{"compound": "Zn3Sc2Os", "space_group": "P4/mmm, #123", "method": "r2SCAN", "V/N [Å³/atom]": 17}
{"compound": "Mg3Fe2Si3O12", "space_group": "Ia-3d", "method": "r²SCAN+U", "V/N [Å³/atom]": 10, "experiment": "volume = 9.45 Å³/atom (diffraction)"}
{"compound": "Pd4Ge", "space_group": "P2/m, #10", "method": "r²SCAN+SOC", "V/N [Å³/atom]": 16}
{"compound": "RbAlBP2O8(OH)", "space_group": "P21/c, #14", "method": "r2SCAN", "V/N [Å³/atom]": 12, "experiment": "volume = 11.83 Å³/atom (295 K, diffraction)"}
{"compound": "Bi4As2Se3", "space_group": "P-3m1, #164", "system": "-3% uniaxial strain along [1-100]", "method": "rVV10", "V/N [Å³/atom]": 29}
{"compound": "Zr2Pd2InP", "space_group": "I-42d, #122", "system": "+2.25% biaxial strain in the (100) plane", "method": "PET-MAD-S 1.6 (machine-learned potential)", "V/N [Å³/atom]": 20}
{"compound": "L21 MgNi2Sb", "method": "optB88-vdW", "V/N [Å³/atom]": 15, "experiment": "volume = 13.84 Å³/atom (diffraction)"}
{"compound": "CmSb3O9", "space_group": "Cmcm, #63", "method": "r2SCAN", "V/N [Å³/atom]": 13}
{"compound": "MnIrCoAl", "space_group": "P4222, #93", "method": "PBEsol", "V/N [Å³/atom]": 12}
{"compound": "Mg2PdCu3", "space_group": "R-3m, #166", "method": "r2SCAN", "V/N [Å³/atom]": 15}
{"compound": "Ba2MnTiS6", "space_group": "R-3m", "method": "r2SCAN", "V/N [Å³/atom]": 22}
{"compound": "MoPt", "space_group": "Pmma, #51", "method": "EAM (force field)", "V/N [Å³/atom]": 16}
{"compound": "Hg5Se4Te", "space_group": "R3m, #160", "system": "-1.2% uniaxial strain along [0001]", "method": "Stillinger-Weber (force field)", "V/N [Å³/atom]": 29}
{"compound": "Cs2BaSrTe2F2", "space_group": "P4mm, #99", "system": "at 3 GPa", "method": "HSE06", "V/N [Å³/atom]": 30}
{"compound": "Fe12V5O26(PO4)", "space_group": "C2, #5", "method": "r²SCAN+U", "V/N [Å³/atom]": 12}
{"compound": "IrAgTe4", "space_group": "P2/m, #10", "system": "at 1 GPa", "method": "LDA", "V/N [Å³/atom]": 24}